At the DFT-r2SCAN level, Ru2VGe (space group Fm-3m) shows a volume of 13.4 Å³ per atom.
At the r2SCAN+rVV10 level, Cs4CmO4 (space group C2/m) shows a volume of 23.8 Å³ per atom.
At the DFT-r2SCAN level, Hf2GaC (space group R3m, rhombohedral) shows a volume of 16.3 Å³ per atom.
At the DFT-r2SCAN level, Pt2InSn (space group P-6m2) shows a volume of 20.3 Å³ per atom.
At the DFT-r2SCAN level, tetragonal SrC2 (space group I4/mmm) (+2.4% biaxial strain in the (110) plane) shows a volume of 19.9 Å³ per atom. In experiments on unstrained SrC2 (I4/mmm), the volume is 19.09 Å³/atom (diffraction).
At the r2SCAN+rVV10 level, C19H14F2O5 (space group P-1) shows a volume of 9.5 Å³ per atom.
At the DFT-r2SCAN level, post-perovskite ferric oxide (+2.4% biaxial strain in the (010) plane) shows a volume of 9.9 Å³ per atom. Measurements on unstrained Fe2O3 (R-3c) find a volume of 10.06 Å³/atom (diffraction).
According to DFT-PBEsol, AlGa3S6 (space group P1, triclinic) has a volume of 21.3 Å³ per atom.